First-principles data

Q: What does r²SCAN+U give for Mg5NiMnO8 (Immm)?
A: The formation energy is -2.44 eV/atom.

Task: estimate the GGA-PBE result for rhodium dioxide (P4_2/mnm) (lattice parameters set to IrO2 values).
Answer: density of states within about 0.2 eV of the Fermi level 0.626 states/eV per atom

Q: What does GGA-PBE give for CuAl (P-6m2)?
A: The resistivity times mean free path, ρλ (in the basal plane) is 12.64 10⁻¹⁶ Ω m² and the resistivity times mean free path, ρλ (along c) is 12.11 10⁻¹⁶ Ω m².

Q: What does TPSS give for rock-salt calcium telluride (Fm-3m) (biaxially strained by -2% in the (111) plane)?
A: The energy relative to the unstrained cell is 5.953 meV/atom and the mean in-plane stress, positive in tension is -1.425 GPa.

Task: estimate the GFN1-xTB (tight binding) result for BN (Fmm2) (+1% biaxial strain in the (010) plane).
Answer: volume 9.5 Å³/atom
Measurements on unstrained BN (F-43m) find a volume of 5.91 Å³/atom (diffraction).

Task: estimate the r²SCAN+rVV10 result for BaHgF4 (I4_1/amd).
Answer: density 6.90 g/cm³ and cohesive energy 3.98 eV/atom

Q: What does r²SCAN+D4 give for zirconium tetrachloride (P2/c)?
A: The density is 2.74 g/cm³ and the energy above competing phases is -448 meV/atom.
Experimentally, it has a density of 2.78 g/cm³ (single crystal, X-ray density, X-ray diffraction).

Q: What does PET-OMAD-S (machine-learned potential) give for rock-salt titanium nitride (Fm-3m) (uniaxial ε_[110] = +1%, ε_⊥ = 0)?
A: The lowest optical phonon at the zone centre (negative if imaginary) is 521.2 cm⁻¹.